At the MACE-MPA-0 (machine-learned potential) level, the palladium gold carbide Pd5AuC2 in C2 shows a volume of 13.8 Å³/atom.

At the PET-OMat-S (machine-learned potential) level, Sr4As2N in I4/mmm shows a volume of 28.8 Å³/atom.

At the r2SCAN+U level, the yttrium silver nickel oxide YAg3Ni4O12 in Im-3 shows a volume of 10.0 Å³/atom.

At the r2SCAN+rVV10 level, intermetallic Ba5IrBi2 in Pnma shows a volume of 39.2 Å³/atom.

According to r²SCAN, the lanthanum palladium gallium silicide LaPd2GaSi in P4/nmm has a volume of 18.9 Å³/atom.

At the r²SCAN level, intermetallic Mg2Pd9Pt in P4/mmm shows a volume of 15.1 Å³/atom.

At the r²SCAN level, the rubidium barium cadmium oxide Rb2BaCd2O4 in C2/m shows a volume of 21.2 Å³/atom.

At the rev-vdW-DF2 level, CuSbSeTe in C2/m shows a volume of 25.9 Å³/atom.

At the r2SCAN+U+rVV10 level, Na3Mn2Br8 in C2/m shows a volume of 27.1 Å³/atom.

According to r2SCAN+U, the cesium indium plutonium bromide Cs2InPuBr6 in P21/c has a volume of 41.7 Å³/atom.

According to PBEsol, intermetallic Nb3Ga4 in Immm has a volume of 16.1 Å³/atom.

At the r²SCAN level, Ti2Fe2GaC3 in P63/mmc shows a volume of 10.4 Å³/atom.

At the MACE-MPA-0 (machine-learned potential) level, In3Al3P5Sb in P3m1 (-3% biaxial strain in the (10-10) plane) shows a volume of 23.9 Å³/atom.

At the r²SCAN level, BiTi8O7 in Cmmm shows a volume of 12.4 Å³/atom.

At the PBEsol level, intermetallic NiAu2CuSn2 in Immm (at 4 GPa) shows a volume of 16.8 Å³/atom.

At the MACE-MPA-0 (machine-learned potential) level, the titanium oxide TiO2 in I4/mmm shows a volume of 25.8 Å³/atom. In the lab, TiO2 (P42/mnm) shows a volume of 10.38 Å³/atom (diffraction).

According to HSE06, the actinium indium nitride AcInN2 in Pna21 has a volume of 19.4 Å³/atom.

At the r²SCAN level, the gallium molybdenum oxide Ga2MoO6 in P2/c shows a volume of 11.3 Å³/atom.

According to r²SCAN, the calcium indium niobium oxide Ca10InNb5O24 in P1 has a volume of 12.7 Å³/atom.

At the r²SCAN level, the barium palladium silicide BaPd2Si in P63/mmc shows a volume of 22.7 Å³/atom.

At the r2SCAN+rVV10 level, the zirconium tin selenide ZrSn2Se6 in P-3m1 shows a volume of 26.1 Å³/atom.

According to r²SCAN, the calcium nickel rhodium silicide Ca2NiRhSi2 in P-4m2 has a volume of 19.0 Å³/atom.

According to r²SCAN, the magnesium niobium oxide Mg7Nb18O36 in Pm has a volume of 11.6 Å³/atom.

At the r²SCAN level, the lithium rhenium oxide Li8ReO6 in R-3 shows a volume of 8.4 Å³/atom.